Formula  Space group  Method  Result  lab value
HfVAs  Pnma  DFT-r2SCAN  energy above the hull (EAH) 0.0 meV/atom; E_coh per atom 5.52 eV/atom; total density of states (TDOS) at EF 0.37 per eV per atom; band value of the electronic specific heat coefficient 2.61 mJ/(mol K²); crystallographic density Dx 10.43 g/cm³; formation energy E_f calculated with spin–orbit coupling (SOC) -0.886 eV/atom  -
GaN  -  DFT-PBEsol  S at 298.15 K 32.96 J/(mol K)  standard entropy 36.4 J/(mol K) (at 298 K, by low-temperature heat-capacity calorimetry)